Simulation summary

CoO3Zn2 (space group Imm2, No. 44) by r2SCAN => magnetic moment 0.00 μB/atom
Al2Co3Y (space group P6/mmm, No. 191) by r2SCAN => electron occupation of the 4d subshell per yttrium atom 2.2, band center ε_4d − EF of occupied Y states -2.58 eV, electron occupation of the 3d subshell per cobalt atom 7.9, band center ε_3d − EF of occupied Co states -2.30 eV, electron occupation of the 3p subshell per aluminum atom 2.4, band center ε_3p − EF of occupied Al states -3.40 eV
Ti2Pt2Ni2InAl (space group P-4m2), +0.5% uniaxial strain along [001] by OFR2 => average volume per atom 14.5 Å^3/atom
lonsdaleite germanium, evaluated at temperature T = 300 K by r2SCAN => phonon thermal conductivity along the a axis 52 W m⁻¹ K⁻¹, lattice thermal conductivity κl in the b direction 52 W m⁻¹ K⁻¹, lattice thermal conductivity along the c axis 45 W m⁻¹ K⁻¹; vs experiment: Ge (Fd-3m): thermal conductivity 59.9 W/(m K) (near room temperature); Ge (phase not stated): thermal conductivity 60 W/(m K) (300 K, n-type, resistivity 1.89e-6 ohm m)
Bi2Cu2O2SSe (space group P4mm, No. 99), ε = +2.4% along [001], all other strain components zero by DSH => theoretical electronic band gap 1.42 eV; vs experiment: unstrained BiCuOS0.5Se0.5 (alloy, P4/nmm): band gap 0.89 eV (infrared diffuse reflectance)
Ag2ZnSnS4 (space group I-4) by Boltzmann equation in the hybrid HSE06 => relative coherence contribution to the lattice thermal conductivity at room temperature (BTE, HSE06) 6.92 %, lattice thermal conductivity anisotropy ratio κ_max/κ_min at room temperature (BTE, HSE06) 1.07, κL along the lowest-κ direction at room temperature (HSE06, BTE) 1.37 W m⁻¹ K⁻¹, mode-averaged relative phonon linewidth ⟨Γ/ω⟩ (HSE06 + BTE, 300 K) 3.34 %, average lattice thermal conductivity at room temperature (HSE06) 1.4 W m⁻¹ K⁻¹
AlCu4In3Se8 (space group P1, No. 1) by HSE06 + SOC => S_undoped(600 K) -622 uV/K, S_undoped(900 K) -414 uV/K
Cl6CsUV (space group P312, No. 149) by r²SCAN+U+rVV10 => electron density-of-states effective mass 9.6 mₑ, CB effective density of states at room temperature 7.5e+20 cm⁻³, energy of the next same-spin conduction band above the lowest conduction band 0.03 eV, separation between Ec↑ and Ec↓ 0.21 eV, hole DOS effective mass 32 mₑ, Nv at room temperature 4.6e+21 cm⁻³
Cu2RuV (space group P4/mmm, No. 123) by MACE-MPA-0 (machine-learned potential) => average volume per atom 12.8 Å^3/atom
AlCuSSe (space group Cc, No. 9), (010) facet, film 3.8 angstroms in thickness by HSE06 => average nearest-neighbor distance ⟨dNN⟩ 2.235 angstrom, geometric slab thickness excluding atomic radii 2.583 angstrom, smallest interatomic separation 2.184 angstrom
Cl8Hg2MnTl (space group P-1, No. 2) by r²SCAN+U+rVV10 => Mn spin moment magnitude (with SOC) 3.74 μB
L10-ordered GaMn, evaluated at temperature T = 600 K by r2SCAN => frequency below which phonons contribute 50% of κL 128 cm-1, frequency below which phonons contribute 90% of κL 192 cm-1
AgEuFSe (space group P4/nmm, No. 129) by r2SCAN => DOS at the Fermi level 0.24 per eV per atom
Mo3RuBe8 (space group P3m1) by r2SCAN => ⟨V_Bader⟩(Mo) 17.3 Å³, ⟨V_Bader⟩(Ru) 21.1 Å³, ⟨V_Bader⟩(Be) 4.6 Å³
ordered Sr0.2Ca0.8Te (space group I4/mmm, No. 139) by r²SCAN+rVV10 => Vzz at the Sr nucleus 1.77 ×10²¹ V/m², electric field gradient asymmetry η at the strontium nucleus 0.00, absolute value of the nuclear quadrupole coupling constant of strontium 13.1 MHz, maximum strontium nuclear quadrupole resonance (NQR) frequency 2.18 MHz
P2PbTe4 (space group R-3m, No. 166) by LDA => bulk modulus K 55 GPa
GeMgSr (space group Pnma, No. 62) by r2SCAN => optical dielectric constant 16.1, ε0 − ε∞ 11.9, index of refraction 4.01, birefringence Δn 0.329, reflectance R (hν < Eg) 0.361, electronic polarizability αe 15.4 Å³ per formula unit
Na8P8O24·6H2O (space group P-1, No. 2) by r2SCAN => effective mass of electrons at an angle of 17° to [1−10] 0.58 mₑ, effective mass of electrons at an angle of 10° to [110] 0.61 mₑ, effective electron mass at 8° to the ab-plane normal 0.63 mₑ
Cu2P3Sc2 (space group C2/m, No. 12) by r2SCAN (remark: metallic, and in good metals electrons carry most of the heat) => Pugh's ductility index (B/G) 1.74, speed of sound (longitudinal) 6.49 km s⁻¹, transverse elastic wave velocity vt 3.70 km s⁻¹, mean sound velocity vm 4.12 km s⁻¹, θD 488 K, κL,min 1.2 W m⁻¹ K⁻¹
CeClTe (space group Pnma, No. 62) by r²SCAN+rVV10 => hole eff. mass (b direction) 18 mₑ, hole effective mass along a 25 mₑ
CaLi2O7Ta2 (space group I4/mmm, No. 139) by r²SCAN shifted to the HSE06 gap => refractive index perpendicular to the c axis at 589 nm 2.03, refractive index nc at 589 nm 2.06
Sb2ScSe6Tl3 (space group C2/m, No. 12) by HSE06 => theoretical electronic band gap 1.00 eV
F2OSi (space group Pnna, No. 52), hole-type charge carriers by r²SCAN + SOC (remark: The holes are so heavy that they may hop rather than move in bands, which the calculation assumes) => 600 K Seebeck coefficient when doped to 1e+18 carriers per cubic centimeter 850 uV/K, 600 K Seebeck coefficient when doped to 1e+19 carriers per cubic centimeter 651 uV/K, 600 K Seebeck coefficient when doped to 1e+20 carriers per cubic centimeter 453 uV/K, 600 K Seebeck coefficient when doped to 1e+21 carriers per cubic centimeter 256 uV/K
CoMoPtV (space group Pmmm, No. 47) by r2SCAN => DOS at the Fermi level 0.55 per eV per atom